dihafnium sulfide (Hf$_{2}$S) in P6$_{3}$/mmc, uniaxial [11$\bar{2}$0] strain of +2.4%, laterally clamped / SevenNet-l3i5 (machine-learned potential) (remark: without LO-TO splitting) / highest optical phonon frequency at Γ: 315 cm-1
CoNi5 in P4/mmm / MEAM (force field) (remark: without LO-TO splitting) / highest optical phonon frequency at Γ: 319 cm-1
InZrSeS in R3m / optB88-vdW (remark: without LO-TO splitting) / highest optical phonon frequency at Γ: 304 cm-1
Ir2Pt in Immm / DFT (r2SCAN) (remark: without LO-TO splitting) / highest optical phonon frequency at Γ: 163 cm-1
In$_{3}$AlP$_{2}$AsSb in P1, -1% strain applied along the [010] axis / DFT (PBEsol) (remark: without LO-TO splitting) / highest optical phonon frequency at Γ: 406 cm-1
B2 InRh, +0.8% isotropic strain within the (110) plane / PET-OMat-S (machine-learned potential) (remark: without LO-TO splitting) / highest optical phonon frequency at Γ: 167 cm-1
Zn$_{4}$RuMn in P4/mmm / HSEsol (remark: doubtful: it relaxed to a cell whose proportions differ from the given one's by over 8%; without LO-TO splitting) / highest optical phonon frequency at Γ: 239 cm-1
WMnZn$_{2}$N$_{4}$ in I$\bar{4}$2m / DFT (r2SCAN) (remark: without LO-TO splitting) / highest optical phonon frequency at Γ: 868 cm-1
Cu3O2F2 in P21/c / DFT (r2SCAN) (remark: without LO-TO splitting) / highest optical phonon frequency at Γ: 625 cm-1
Ru$_{7}$Sc$_{4}$Ge$_{6}$ in Im$\bar{3}$m / DFT (r2SCAN) (remark: without LO-TO splitting) / highest optical phonon frequency at Γ: 279 cm-1
PtLuSi in I4$_{1}$md / MACE-MPA-0 (machine-learned potential) (remark: without LO-TO splitting) / highest optical phonon frequency at Γ: 359 cm-1
cubic perovskite barium zirconium oxide / DFT (r2SCAN) (remark: without LO-TO splitting) / highest optical phonon frequency at Γ: 495 cm-1 [expt.: highest zone-centre phonon = 520 cm⁻¹ (cubic perovskite, ceramic, IR spectroscopy)]
MgGa2S3Se in P1 / DFT (r2SCAN) (remark: without LO-TO splitting) / highest optical phonon frequency at Γ: 360 cm-1
erbium(III) phosphate (ErPO$_{4}$) in I4$_{1}$/amd / optB88-vdW (remark: without LO-TO splitting) / highest optical phonon frequency at Γ: 1025 cm-1 [expt.: highest zone-centre phonon = 1060 cm⁻¹ (single crystal, 295 K, polarised Raman scattering)]
double perovskite OsCa$_{3}$O$_{6}$ / PBEsol+U (remark: without LO-TO splitting) / highest optical phonon frequency at Γ: 752 cm-1
NiGeB$_{2}$O$_{6}$ in R$\bar{3}$ / r2SCAN+U (remark: without LO-TO splitting) / highest optical phonon frequency at Γ: 1253 cm-1